1. monoclinic NaOsOCl4 (space group C2/m, monoclinic): r²SCAN+D3(BJ) formation energy -1.2 eV per atom
2. wolframite-type MgWO4: PET-OMATPES (a learned potential that was trained on r²SCAN), at its own relaxed structure and not DFT's formation energy -2.6 eV per atom [experiment: formation enthalpy = -1516 kJ/mol, or -2.619 eV/atom (298 K)]
3. trigonal CsK2Bi2Br9 (space group P321, trigonal): r²SCAN+rVV10 formation energy -1.3 eV per atom
4. tetragonal SrRhSi3 (space group I4mm, tetragonal): r2SCAN formation energy -0.6 eV per atom
5. NaIn2PuI6 (space group R3): r²SCAN+rVV10 formation energy -1.0 eV per atom
6. trigonal Cs3TlCa2Br9 (space group P-3m1, trigonal): r²SCAN+rVV10 formation energy -1.9 eV per atom
7. SrAu2SnSe4 (space group I222): r²SCAN+rVV10 formation energy -0.7 eV per atom
8. cubic Ba2ScIrO6 (space group Fm-3m, cubic): r2SCAN formation energy -2.6 eV per atom
9. tetragonal AuAlTe2 (space group I-42d, tetragonal): r2SCAN formation energy -0.3 eV per atom
10. monoclinic PaCl5 (space group C2/c, monoclinic): r²SCAN+rVV10 formation energy -2.2 eV per atom [experiment: formation enthalpy = -1145 kJ/mol (single crystal, 298 K)]
11. cubic MgCu2 (space group Fd-3m, cubic): optB86b-vdW formation energy -0.1 eV per atom [experiment: formation enthalpy = -35 kJ/mol (by solution calorimetry in liquid aluminium)]
12. orthorhombic BaMg5Sn2 (space group Immm, orthorhombic): r2SCAN formation energy -0.3 eV per atom
13. Li3YBr4Cl2 (space group C2): r²SCAN+rVV10 formation energy -2.0 eV per atom
14. orthorhombic Cs2BiSb (space group P2_12_12_1, orthorhombic): r²SCAN+rVV10 formation energy -0.6 eV per atom
15. orthorhombic Fr2PtSe2 (space group Immm, orthorhombic): r²SCAN+rVV10 formation energy -1.0 eV per atom
16. LaNi2Sn (space group Pmma): r2SCAN formation energy -0.5 eV per atom
17. triclinic YScTi4Co2 (space group P-1, triclinic), superlattice with a 2 + 2 repeat: PBEsol formation energy -0.2 eV per atom
18. Hf3Ta2WN6 (space group P3m1): SOGGA formation energy -1.4 eV per atom
19. tetragonal InBSb2 (space group P-4m2, tetragonal): PBEsol formation energy 0.4 eV per atom
20. triclinic SrW5Ge3 (space group P-1, triclinic): r2SCAN formation energy -0.1 eV per atom
21. orthorhombic CaCuAs2 (space group Pnma, orthorhombic): r2SCAN formation energy -0.7 eV per atom
22. monoclinic Rb2HSeI (space group P2_1/m, monoclinic): r²SCAN+D3(BJ) (remark: doubtful: it includes the strain energy of another functional's geometry) formation energy -1.3 eV per atom
23. trigonal Cs3NaTl2F9 (space group P-3m1, trigonal): r2SCAN formation energy -2.6 eV per atom
24. trigonal TaVMoS6 (space group P3m1, trigonal): mBEEF (remark: doubtful: it includes the strain energy of another functional's geometry) formation energy -0.9 eV per atom